Calculated properties

- Al2Mg2Ca3Li2N6 (space group P21/c): an estimate of Ce³⁺'s light (r2SCAN+U ΔSCF and a learned potential's force constants, scaled to measurement) estimated photon energy of 5d → 4f emission from trivalent cerium 1.43 eV
- LuAG (Al5Lu3O12): an estimate of Ce³⁺'s light (r2SCAN+U ΔSCF and a learned potential's force constants, scaled to measurement) estimated photon energy of 5d → 4f emission from trivalent cerium 2.54 eV
- AlLaCaGeN4 (space group P21): an estimate of Ce³⁺'s light (PBEsol ΔSCF and a learned potential's force constants, scaled to measurement) estimated photon energy of 5d → 4f emission from trivalent cerium 2.22 eV
- Ba2P2Se6 (space group P21/c): an estimate of Ce³⁺'s light (r2SCAN+U ΔSCF and a learned potential's force constants, scaled to measurement) estimated photon energy of 5d → 4f emission from trivalent cerium 2.80 eV
- KGdC2O6 (space group R-3): an estimate of Ce³⁺'s light (PBEsol ΔSCF and a learned potential's force constants, scaled to measurement) estimated photon energy of 5d → 4f emission from trivalent cerium 3.49 eV
- YNaSiO4 (space group Pnma): an estimate of Ce³⁺'s light (PBEsol ΔSCF and a learned potential's force constants, scaled to measurement) estimated photon energy of 5d → 4f emission from trivalent cerium 3.21 eV